First-principles data

Compound & Symmetry & Method & Energy of formation [eV per atom] & measured \\
\hline
CuSe2 & Pa-3 & r2SCAN meta-GGA & -0.13 & CuSe2 (Pnnm): formation enthalpy -43.1 kJ/mol (at 298 K, by calorimetry) \\